Hf2ON2 (P1) by DFT-r2SCAN => E_above_hull 9 meV/atom, atomisation energy per atom 7.49 eV per atom, crystallographic density D_x 10.5 g/cm^3, E_form (SOC) -2.457 eV per atom
Y6Ge2C (P21/c) by DFT-r2SCAN => (ρλ)_max (worst transport axis) 68.3 ×10⁻¹⁶ Ω m², spin polarisation of the current 47 %
Al4InCuS8 (R3m) by DFT-r2SCAN => high-frequency dielectric constant ε_∞ (r2SCAN) 6.36
InTa3C2 (P63/mmc) by DFT-r2SCAN => C_abs/V of a small sphere in water (400–700 nm) 10 μm²/μm³, C_abs/V of a small sphere in water (700–1350 nm) 3.1 μm²/μm³
Y5La4 (I4/mmm) by DFT-r2SCAN => average volume per atom 36 Å^3/atom
Cr2Cs3Se4 (C2/c) by r2SCAN+rVV10 => calculated E_gap 0.0 eV
In2CdF4 (I4/mmm) by r2SCAN+rVV10 => electron effective mass in the ab plane 0.21 m₀, electron mass parallel to the c-axis 1.2 m₀
KScSiS4 (C2/m) by HSEsol => static ε_r 10
titanium nitride contact on zinc selenide (110) by r2SCAN with HSE06 band edges (remark: this method failed a lab check: a barrier's change between two contacts on one III–V crystal; this method failed a lab check: a barrier's change between two nitrides or other such compounds on Si or Ge) => Schottky barrier to the conduction band 1.12 eV, Schottky barrier to the valence band 1.17 eV
RbOH·H2O (Cmc21) by DFT-r2SCAN (remark: signs depend on the cell's orientation) => piezoelectric matrix element e15 (stress-charge form) -0.04 C/m², piezoelectric matrix element e24 (stress-charge form) -0.04 C/m², piezoelectric matrix element e31 (stress-charge form) 0.20 C/m², piezoelectric matrix element e32 (stress-charge form) 0.08 C/m², piezoelectric matrix element e33 (stress-charge form) -0.18 C/m²
Nb6MgO16 (P1) by DFT-PBEsol => elastic shear modulus 70 GPa, E-modulus 185 GPa
PdPt2NiSc4 (R-3m) by DFT-PBEsol => electronic density of states near the Fermi level (within about 0.2 eV) 0.669 states/eV per atom
CaLaNi8B2 (P6/mmm) by DFT-r2SCAN => real part of the dielectric function at 633 nm -2.4, imaginary part of the dielectric constant at a wavelength of 633 nm 25
YAgS2 (Pnma) by r2SCAN shifted to the HSE06 gap => energy at which direct absorption first reaches 1 per micrometre 3.31 eV, calculated absorption threshold measured from the band-gap energy 0.15 eV, energy at which direct absorption first reaches 10 per micrometre 3.73 eV, α at 589 nm (direct transitions only) 0.00 per μm, ideal solar cell efficiency for a 0.5 μm thick absorber with direct absorption only 2.3 %
NaSbTe2 (R3m) by DFT-PBEsol (remark: doubtful) => average ε_∞ 16.42, lattice thermal conductivity at 300 K, averaged over x, y and z 1.246 W m-1 K-1, κ_ph(300 K) perpendicular to the c axis 1.488 W m-1 K-1, c-axis lattice thermal conductivity at 300 K 0.762 W m-1 K-1, average lattice thermal conductivity of the isotopically pure crystal at 300 K 1.253 W m-1 K-1, n_∞ (orientational average) 4.052; vs measured: NaSbTe2 (alloy, Fm-3m): thermal conductivity 0.75 W/(m K) (300 K)
Na2MnTeO6 (R3), spins alternating (10-11) planes by TM => magnetization M 0.0 μB/atom
Cu2Mg2Sr3P4 (P-3m1) by DFT-r2SCAN => electron DOS effective mass 1.5 m₀, effective density of states in the conduction band at 300 K 4.5e+19 cm⁻³, gap to the next-higher conduction band 0.06 eV, effective mass of holes 0.35 m₀, valence-band density-of-states effective mass 0.98 m₀, hole effective density of states (Nv) at 300 K 2.4e+19 cm⁻³
GaBF4 (I-42m) by DFT-PBEsol => lowest Γ-point phonon frequency excluding acoustic modes (imaginary reported as negative) 30.25 1/cm
Mg4ZnCd3Al4 (P-43m) by DFT-r2SCAN => lowest Γ-point phonon frequency excluding acoustic modes (imaginary reported as negative) 78.22 1/cm
InB2AlN4 (I-4) by DFT-HSE06 => ΔH_f -0.6 eV per atom
amorphous titanium bismuth oxide (Ti0.73Bi0.27O1.865) by r2SCAN+rVV10 (remark: a learned potential made the glass; this method failed its lab check; its conductivities tend to be low) => κ at 300 K in the Allen-Feldman model 0.906 W m-1 K-1, thermal diffusivity a (T = 300 K) 0.369 mm²/s
SrLaY2Fe (P4/mmm) by r2SCAN + spin-orbit coupling => magnetocrystalline anisotropy energy per unit volume -0.17 MJ/m³, MCA energy -0.18 meV per magnetic atom
Be2Ge2AsP3 (C2), Mg interstitial defect by the study of a defect in DD-RSH-CAM (with r2SCAN's lattice and size correction) => depth of the deepest CTL from the closest band edge (DD-RSH-CAM functional) 0.59 eV
VGa2O4 (Imma) by DFT-r2SCAN => Wulff shape elongation 1.03, equilibrium morphology flatness 1.208, area fraction of the dominant facet family in the Wulff shape 39 %, surface energy weighted by Wulff facet area fractions 0.90 J m⁻², nanoparticle formation energy (size 5 nm) -2.061 eV per atom, sphericity of the Wulff shape 0.91